DFT results

At the r2SCAN level, Pd$_2$AgAuZn (space group Cmcm, #63) shows a heat of formation of -0.34 eV atom⁻¹. According to r2SCAN+U+rVV10, Li$_2$NiCl$_5$ (space group Cmcm, #63) has a V$_{zz}$(Li) of -0.088 ×10²¹ V/m², a Li quadrupolar asymmetry parameter η$_Q$ of 0.92, a Li NQCC (absolute value) of 0.085 MHz, a highest nuclear quadrupole resonance frequency of lithium of 0.048 MHz, a V$_{zz}$(Ni) of 1.83 ×10²¹ V/m² and a Ni quadrupolar asymmetry parameter η$_Q$ of 0.04. At the r2SCAN+rVV10 level, C$_6$H$_{12}$ClNO$_2$ (space group P2$_1$, #4) shows an atomic volume of 8.7 Å3/atom. Experimentally, it has a volume of 9.16 Å³/atom (173 K, diffraction). According to r2SCAN+D3(BJ), C$_6$H$_8$N$_8$O$_8$ (space group C2/m, #12) (under 6 GPa) has a hole conductivity effective mass (directional harmonic mean) of 0.939 mₑ. At the r2SCAN level, K$_2$NaNbO$_4$ (space group I$\bar{4}$, #82) shows a heat of formation of -2.38 eV atom⁻¹. According to r2SCAN, V4MoS8 (space group Cm) has an atomic volume of 17.1 Å3/atom. According to r2SCAN, MnPd$_6$Sn (space group P4/mmm, #123) has a Fermi-level density of states g(E$_F$) in the presence of SOC of 0.61 per eV per atom. According to r2SCAN+rVV10, C14H11N2O11Tb (space group P-1) has a second-order elastic constant C$_{24}$ of -7.3 GPa, a second-order elastic constant C$_{25}$ of 2.0 GPa, a second-order elastic constant C$_{26}$ of -3.2 GPa, a second-order elastic constant C$_{34}$ of -4.8 GPa, a second-order elastic constant C$_{35}$ of -0.5 GPa and a second-order elastic constant C$_{36}$ of -3.2 GPa.